{"compound": "CaAg3Al3", "space_group": "P2_1/m", "method": "r²SCAN", "energy above the hull (EAH) [meV atom⁻¹]": 85, "E_coh [eV atom⁻¹]": 3.25, "Fermi-level density of states [per eV per atom]": 0.31, "bare Sommerfeld coefficient [mJ/(mol K²)]": 5.18, "density ρ [g cm⁻³]": 5.59}
{"compound": "Mg2AgSn", "space_group": "P21/m", "method": "r²SCAN", "energy above the hull (EAH) [meV atom⁻¹]": 75, "E_coh [eV atom⁻¹]": 2.52, "Fermi-level density of states [per eV per atom]": 0.26, "bare Sommerfeld coefficient [mJ/(mol K²)]": 2.48, "density ρ [g cm⁻³]": 5.37, "formation energy with SOC [eV atom⁻¹]": -0.135}
{"compound": "Hf2Al3Ge2", "space_group": "C2/m", "method": "r²SCAN", "energy above the hull (EAH) [meV atom⁻¹]": 99, "E_coh [eV atom⁻¹]": 4.83, "Fermi-level density of states [per eV per atom]": 0.37, "bare Sommerfeld coefficient [mJ/(mol K²)]": 6.16, "density ρ [g cm⁻³]": 8.04, "formation energy with SOC [eV atom⁻¹]": -0.366}
{"compound": "Rb2RuOs3O12", "space_group": "R-3m", "method": "r²SCAN", "energy above the hull (EAH) [meV atom⁻¹]": 9, "E_coh [eV atom⁻¹]": 5.00, "Fermi-level density of states [per eV per atom]": 0.27, "bare Sommerfeld coefficient [mJ/(mol K²)]": 11.3, "density ρ [g cm⁻³]": 6.66, "formation energy with SOC [eV atom⁻¹]": -1.332}
{"compound": "AmBS3", "space_group": "Pna2_1", "method": "r²SCAN", "energy above the hull (EAH) [meV atom⁻¹]": 33, "E_coh [eV atom⁻¹]": 4.70, "Fermi-level density of states [per eV per atom]": 0.16, "bare Sommerfeld coefficient [mJ/(mol K²)]": 1.90, "density ρ [g cm⁻³]": 5.78, "formation energy with SOC [eV atom⁻¹]": -1.245}
{"compound": "U2Am3O10", "space_group": "C2/m", "method": "r2SCAN+U", "energy above the hull (EAH) [meV atom⁻¹]": 8, "Fermi-level density of states [per eV per atom]": 0.44, "bare Sommerfeld coefficient [mJ/(mol K²)]": 15.8, "density ρ [g cm⁻³]": 11.41, "Fermi-level density of states g(E_F) in the presence of SOC [per eV per atom]": 0.50}
{"compound": "Hf2ZrPd3", "space_group": "P4/mmm", "method": "r²SCAN", "energy above the hull (EAH) [meV atom⁻¹]": 75, "E_coh [eV atom⁻¹]": 5.73, "Fermi-level density of states [per eV per atom]": 0.78, "bare Sommerfeld coefficient [mJ/(mol K²)]": 10.98, "density ρ [g cm⁻³]": 11.52, "formation energy with SOC [eV atom⁻¹]": -0.610}
{"compound": "La4AuGa12", "space_group": "Im-3m", "method": "r²SCAN", "energy above the hull (EAH) [meV atom⁻¹]": 95, "E_coh [eV atom⁻¹]": 3.73, "Fermi-level density of states [per eV per atom]": 0.33, "bare Sommerfeld coefficient [mJ/(mol K²)]": 13.3, "density ρ [g cm⁻³]": 7.42, "formation energy with SOC [eV atom⁻¹]": -0.603}
{"compound": "TaRuSi", "space_group": "Pnma", "method": "r²SCAN", "energy above the hull (EAH) [meV atom⁻¹]": 0.0, "E_coh [eV atom⁻¹]": 7.02, "Fermi-level density of states [per eV per atom]": 0.63, "bare Sommerfeld coefficient [mJ/(mol K²)]": 4.47, "density ρ [g cm⁻³]": 11.76, "formation energy with SOC [eV atom⁻¹]": -0.711, "experiment": "TaRuSi (Ima2): Sommerfeld coefficient = 7.86 mJ/(mol K²) (at low temperatures, from the heat capacity, on a polycrystal)"}
{"compound": "Ti7V6", "space_group": "R-3m", "method": "r²SCAN", "energy above the hull (EAH) [meV atom⁻¹]": 152, "E_coh [eV atom⁻¹]": 4.54, "Fermi-level density of states [per eV per atom]": 1.49, "bare Sommerfeld coefficient [mJ/(mol K²)]": 45.6, "density ρ [g cm⁻³]": 5.27}
{"compound": "Ba2GaF8", "space_group": "P-1", "method": "r²SCAN", "energy above the hull (EAH) [meV atom⁻¹]": 68, "E_coh [eV atom⁻¹]": 4.59, "Fermi-level density of states [per eV per atom]": 0.61, "bare Sommerfeld coefficient [mJ/(mol K²)]": 15.7, "density ρ [g cm⁻³]": 5.11}
{"compound": "Ti3VIr", "space_group": "Pm-3m", "method": "r²SCAN", "energy above the hull (EAH) [meV atom⁻¹]": 46, "E_coh [eV atom⁻¹]": 5.66, "Fermi-level density of states [per eV per atom]": 0.73, "bare Sommerfeld coefficient [mJ/(mol K²)]": 8.65, "density ρ [g cm⁻³]": 7.98, "formation energy with SOC [eV atom⁻¹]": -0.491}
{"compound": "Sr2MnCrO6", "space_group": "Fm-3m", "method": "r2SCAN+U", "energy above the hull (EAH) [meV atom⁻¹]": 37, "Fermi-level density of states [per eV per atom]": 0.19, "bare Sommerfeld coefficient [mJ/(mol K²)]": 4.5, "density ρ [g cm⁻³]": 5.68}
{"compound": "AuAsTe2", "space_group": "P4/mmm", "method": "r2SCAN+rVV10", "energy above the hull (EAH) [meV atom⁻¹]": 80, "E_coh [eV atom⁻¹]": 2.94, "Fermi-level density of states [per eV per atom]": 0.45, "bare Sommerfeld coefficient [mJ/(mol K²)]": 4.28, "density ρ [g cm⁻³]": 9.05, "formation energy with SOC [eV atom⁻¹]": 0.038}
{"compound": "YInGa2", "space_group": "P4/mmm", "method": "r²SCAN", "energy above the hull (EAH) [meV atom⁻¹]": 69, "E_coh [eV atom⁻¹]": 3.56, "Fermi-level density of states [per eV per atom]": 0.37, "bare Sommerfeld coefficient [mJ/(mol K²)]": 3.48, "density ρ [g cm⁻³]": 6.79}
{"compound": "SrMg2Ag", "space_group": "Cmcm", "method": "r²SCAN", "energy above the hull (EAH) [meV atom⁻¹]": 0.0, "E_coh [eV atom⁻¹]": 2.22, "Fermi-level density of states [per eV per atom]": 0.52, "bare Sommerfeld coefficient [mJ/(mol K²)]": 4.88, "density ρ [g cm⁻³]": 3.74}